Y<sub>12</sub>Ru<sub>6</sub>Sn (No. 204) by r2SCAN → volume 25 Å³ per atom
LiUCl<sub>4</sub> (No. 88) by r²SCAN+U → volume 24 Å³ per atom
YScCu<sub>2</sub> (No. 123) by r2SCAN → volume 19 Å³ per atom
CrPt<sub>2</sub>Sn<sub>4</sub> (No. 166) by r2SCAN → volume 22 Å³ per atom
Cu<sub>6</sub>SnMoSe<sub>4</sub>S<sub>4</sub> (No. 44) by HSE06 → volume 22 Å³ per atom
Pb<sub>3</sub>ZnS<sub>4</sub> (No. 215) by PBEsol → volume 30 Å³ per atom
FeCoAg<sub>2</sub> (No. 129) by r2SCAN → volume 14 Å³ per atom
In<sub>2</sub>F<sub>3</sub> (No. 2) by r2SCAN → volume 18 Å³ per atom
Cs<sub>2</sub>SrPu<sub>3</sub>O<sub>12</sub> (No. 166) by r2SCAN → volume 18 Å³ per atom
CaInSi (No. 156) by r2SCAN → volume 25 Å³ per atom
Mg<sub>4</sub>Nb<sub>2</sub>O<sub>9</sub> (No. 150), P321 order with 50% unlike pairs by HSE06 → volume 11 Å³ per atom; vs experimental value: Mg4Nb2O9 (P-3c1): volume 10.79 Å³/atom (diffraction)
tetragonal tungsten bronze K<sub>2</sub>TbNb<sub>5</sub>O<sub>15</sub> by HSE06 → volume 13 Å³ per atom